Computed values

When tetragonal MoTa2 (space group #139) is calculated with DFT (r2SCAN), the modulus of the molybdenum nuclear quadrupole coupling e²Qq/h is 0.522 MHz and the highest nuclear quadrupole resonance frequency of molybdenum is 0.157 MHz.

When hexagonal HfPo (space group #194) is calculated with DFT (PBEsol), the DOS within ~0.2 eV of E_F is 0.328 states/eV per atom.

We ran DFT (PBEsol) on orthorhombic AlNb6W (space group #65) and found that its Debye temperature derived from elastic moduli is 344.9 K.

When trigonal ordered Ge0.75Si0.25O2 (space group #154) is calculated with r2SCANh, of the electrons alone, at long wavelengths, the birefringence δ is 0.020 and the optical refractive index is 1.640.

When orthorhombic Ga2Sn2Y (space group #63) is calculated with DFT (r2SCAN), the average net Bader charge per Y atom is 1.55 e, the average net Bader charge per Ga atom is -0.28 e and the average net Bader charge per Sn atom is -0.49 e.

When Mn3Ni2Zn (space group P4/mmm) is calculated with DFT (r2SCAN), the bulk elastic modulus is 128 GPa.

We ran Boltzmann equation in r2SCAN on Cu2MgSiTe4 (space group I-42m) and found that its fractional contribution of intermode tunnelling to κ_ph at T = 300 K from the phonon Boltzmann equation in r2SCAN is 1.10 %, its κ_L,max/κ_L,min at 300 K (r2SCAN, BTE) is 1.26, its minimum over directions of the lattice thermal conductivity κ_l at 300 K from r2SCAN Boltzmann transport is 5.26 W m-1 K-1, its mean fractional phonon linewidth at T = 300 K from r²SCAN Boltzmann transport calculations is 1.22 % and its average lattice thermal conductivity at 300 K from the Boltzmann transport equation with r2SCAN is 6.16 W m-1 K-1.

We ran r2SCAN with HSE06 band edges on Si on In's site in bixbyite In2O3 (space group Ia-3) (site 8a at 0 0 0, in the growth that favours it most) (remark: further charges may be stable) and found that its formation energy for E_F in the middle of the band gap is -0.02 eV.

When orthorhombic Ca2Ga3La (space group #65) is calculated with DFT (r2SCAN), the per-atom electron population of the occupied Ga(4p) states is 2.4 and the occupied Ga 4p band center relative to the Fermi level is -1.49 eV.

We ran r2SCAN+U on rhombohedral Ba2NbNiO6 (space group #160) (remark: the magnetic order is undecided) and found that its net magnetization is 0.1 μ_B/atom.

When the V_N defect in monoclinic lithium boron nitride (site 4e at 0.49 0.2 0.13) is calculated with r2SCAN with HSE06 band edges (remark: further charges may be stable), the emission FWHM at 300 K for hole capture in charge state 0 is 0.69 eV.

Experiment gives Sb2Te3 (R-3m) a highest zone-centre phonon of 166.4 cm⁻¹ (Raman). When rhombohedral antimony telluride (space group #166) is calculated with MACE-MPA-0+D3(BJ) (machine-learned potential) (remark: without LO-TO splitting), the highest optical phonon frequency at Γ is 174 cm^-1.

When the V_Se defect in tetragonal CuOSeY (space group #129) is calculated with r2SCAN with HSE06 band edges, the E(0/-) - E_VBM is 2.00 eV, the E_CBM - E(0/-) is 0.43 eV, the E(-/2-) - E_VBM is 2.11 eV and the E_CBM - E(-/2-) is 0.32 eV.

When tetragonal MgSc3Zn4 (space group #139) is calculated with DFT (r2SCAN), the electron-phonon coupling strength is 0.27, the share of the total EPC constant due to the three lowest-frequency phonon branches is 26 %, the superconducting transition temperature is 0.00 K, the anisotropic T_c is 0.00 K, the electronic specific heat coefficient γ including electron-phonon enhancement is 9.4 mJ/(K² mol of formula units) and the N(E_F) for both spins is 0.39 per eV per atom.

We ran DFT (r2SCAN) on tetragonal Hf3Ni4Sb4 (space group #121) and found that its energy above the hull (EAH) is 0.0 meV per atom, its energy of cohesion is 5.02 eV atom⁻¹, its mass density is 9.59 g cm⁻³ and its E_form (SOC) is -0.667 eV atom⁻¹.

When ThSe(100) on top of Dy2O3(110) is calculated with r2SCAN+rVV10 (remark: this method failed a lab check: work of separation), the work of separation is 1.04 J m⁻².

When CdHg5S2Se4 (space group P1) is calculated with MACE-MPA-0 (machine-learned potential), the polycrystalline transverse sound velocity is 1.364 km s⁻¹ and the Debye temperature derived from elastic moduli is 147.8 K.

When rhombohedral CdSSe3Zn3 (space group #160) is calculated with DFT (r2SCAN) (remark: doubtful), the DOS within ~0.2 eV of E_F is 0.203 states/eV per atom.

We ran DFT (r2SCAN) on orthorhombic B2ErNi5 (space group #71) and found that its shear modulus is 95 GPa and its elastic modulus is 246 GPa.

We ran r2SCAN+rVV10 with HSE06 band edges on the Cl_O defect in stibioclaudetite (AsO3Sb) (site 4e at 0.02 0.59 0.67, in the growth that favours it most) (remark: further charges may be stable) and found that its formation energy for E_F in the middle of the band gap is 1.37 eV.

When LuInOSe2 (space group P4/nmm) is calculated with MACE-MPA-0 (machine-learned potential), the Voigt–Reuss–Hill shear modulus is 26.08 GPa, the Young's modulus E in the Hill approximation is 69.38 GPa, the elastic modulus C11 is 110.8 GPa, the elastic modulus C12 is 35.05 GPa, the elastic modulus C13 is 56.99 GPa and the elastic modulus C33 is 93.02 GPa.

When hexagonal C2NNb4Sn (space group #187) is calculated with DFT (r2SCAN), the shear modulus is 103 GPa, the elastic modulus is 267 GPa, the Poisson's ratio σ is 0.29, the mass density is 8.10 g cm⁻³, the bulk modulus is 214 GPa and the A^U is 0.16.

We ran HSE06 with spin–orbit coupling on n-type carriers in orthorhombic perovskite calcium zirconium sulfide and found that its Seebeck coefficient α for a doping density of 1e+18/cm³ at 900 K is -720 μV/K, its Seebeck coefficient α for a doping density of 1e+19/cm³ at 900 K is -521 μV/K, its Seebeck coefficient α for a doping density of 1e+20/cm³ at 900 K is -324 μV/K and its Seebeck coefficient α for a doping density of 1e+21/cm³ at 900 K is -136 μV/K.

We ran DFT (r2SCAN) on tetragonal As5Co5V4 (space group #82) and found that its vibrational free energy F_vib at T = 50 K is 44 meV per atom, its vibrational free energy F_vib at T = 100 K is 43 meV per atom, its vibrational free energy F_vib at T = 200 K is 32 meV per atom, its vibrational free energy F_vib at T = 298 K is 11 meV per atom, its vibrational free energy F_vib at T = 600 K is -93 meV per atom and its vibrational free energy F_vib at T = 1000 K is -290 meV per atom.

When a-As-S (41 at.% S, balance As) is calculated with r2SCAN+D3 (remark: a learned potential made the glass), the calculated bandgap without tail states is 1.780 eV.

We ran hybrid DFT (HSE06) on trigonal InO6ScTe (space group #149) and found that its calculated direct gap E_g^dir is 4.56 eV, its calculated E_g^SOC is 4.54 eV and its calculated direct band gap with SOC is 4.57 eV.

When tetragonal silver tungsten sulfide (space group #121) is calculated with vdW-DF-cx, the mass density is 5.33 g cm⁻³ and the energy above the lowest-energy combination of other phases is 145 meV per atom.

We ran DFT (r2SCAN) on cubic PPd2 (space group #225) and found that its density of states at the Fermi level is 0.62 per eV per atom.

We ran DFT (r2SCAN) on Cs2HfW3O12 (space group C2) and found that its m*_DOS (electrons) is 5.4 m_e, its N_c at 300 K is 3.1e+20 cm⁻³, its spacing of the two lowest CBs is 0.54 eV, its hole eff. mass is 3.7 m_e, its valence-band density-of-states effective mass is 8.1 m_e and its effective DOS N_v (T = 300 K) is 5.7e+20 cm⁻³.

When the Sc_Ga–Sn_Ga center in wurtzite gallium nitride is calculated with hybrid DFT (HSE06) (remark: shallow levels aren't counted), the charge state with the lowest formation energy at every E_F in the gap is 1 e.

We ran DFT (r2SCAN) on monoclinic NiSi2Zr2 (space group #12) and found that its per-atom electron population of the occupied Zr(4d) states is 3.2, its occupied Zr 4d band center relative to the Fermi level is -2.32 eV, its per-atom electron population of the occupied Ni(3d) states is 8.9, its occupied Ni 3d band center relative to the Fermi level is -2.49 eV, its per-atom electron population of the occupied Si(3p) states is 3.0 and its occupied Si 3p band center relative to the Fermi level is -3.54 eV.

We ran DFT (r2SCAN) on Ti4NbGa3 (space group I4/mcm) and found that its modulus of the niobium nuclear quadrupole coupling e²Qq/h is 129 MHz and its highest nuclear quadrupole resonance frequency of niobium is 21.5 MHz.